With r²SCAN+rVV10, we obtain for Ba3BiO in Pm-3m, #221 a compression modulus of 44 GPa.
Calculations on Li5Si3 in R-3m, #166 with r²SCAN yield a compression modulus of 34 GPa.
With GGA-PBE, we obtain for chalcopyrite zinc silicon phosphide a compression modulus of 84 GPa. When ZnSiP2 (I-42d) is measured, the bulk modulus is 97.5 GPa (powder).
With r²SCAN, we obtain for Ni5Ir in C2/m, #12 a compression modulus of 236 GPa.
With r²SCAN, we obtain for Zn2AlPTe2 in Cmc21, #36 a compression modulus of 59 GPa.
With r²SCAN, we obtain for Ca2MgPt2In3 in Cm a compression modulus of 69 GPa.
Calculations on perovskite calcium metaplumbate with r²SCAN yield a compression modulus of 130 GPa.
Calculations on Mo3GaC2 in P63/mmc, #194 with GGA-PBEsol yield a compression modulus of 239 GPa.